Formula	Space group	System	Method	Result	expt.
CaZnSe2O6	P21/c	-	r²SCAN	mass density 4.66 g/cc; ΔE vs. competing phases 51 meV per atom; atomisation energy per atom 4.14 eV per atom	-
Al5Mo2Li3	P4/mmm	-	GGA-PBE	atomic volume 15 Å³ per atom	-
SnBi2	P-3m1	-	r2SCAN+rVV10	E_f 0.1 eV per atom	-
CuNiIrRu	Pmm2	-	GGA-PBE	density of states within about 0.2 eV of the Fermi energy 1.017 states/eV per atom; mean Fermi velocity ⟨vF⟩ 2.999 10⁵ m/s	-
PdMg5	P4/mmm	-	r²SCAN	atomic volume 20 Å³ per atom	-
ZnNi3O4	R-3m	-	r²SCAN	mass density 6.89 g/cc; ΔE vs. competing phases 34 meV per atom; atomisation energy per atom 4.60 eV per atom	-
B1 HfN	-	-1.2% biaxial strain in the (110) plane	r²SCAN	atomic volume 11 Å³ per atom	unstrained HfN (Fm-3m): volume 11.53 Å³/atom (diffraction)
SrO	P63/mmc	-	optB86b-vdW	mass density 4.25 g/cc; ΔE vs. competing phases 105 meV per atom	SrO (rock salt, Fm-3m): density 4.99 g/cm³ (300 K, X-ray density)